Q: What does r²SCAN+rVV10 give for Cu3 O4 Sr1 [P4/mmm]?
A: The shear modulus is 47 GPa and the Young's modulus is 122 GPa.

Q: What does r²SCAN+rVV10 give for RuRhSb2 [P21]?
A: The density is 10.46 g/cm³, the energy above competing phases is 277 meV/atom, the cohesive energy is 4.65 eV/atom and the states at Fermi level is 0.80 per eV per atom.

Q: What does PET-OMat-S (machine-learned potential) give for LiBSiO4 [I-4]?
A: The volume is 9.7 Å³ per atom.
In experiments on it, the volume is 9.29 Å³/atom (diffraction).

Task: estimate the r2SCAN result for Na3 O12 W4 [Im-3].
Answer: volume 11.9 Å³ per atom

Task: estimate the r2SCAN result for La2 O10 Ra1 U2 [R-3m].
Answer: shear modulus 50 GPa and Young's modulus 134 GPa

Task: estimate the r²SCAN+rVV10 result for Ba1 Bi1 Cs1 [P6_3/mmc].
Answer: density 6.15 g/cm³ and cohesive energy 2.79 eV/atom

Task: estimate the PBE result for Ir1 K1 S2 [P-3m1].
Answer: density 5.91 g/cm³, energy above competing phases 9 meV/atom and cohesive energy 4.29 eV/atom

Q: What does PBEsol give for the Mo1 N2 Zr1 (11-20) surface [P-6m2] (7.5 Å slab)?
A: The surface energy is 1.86 J/m².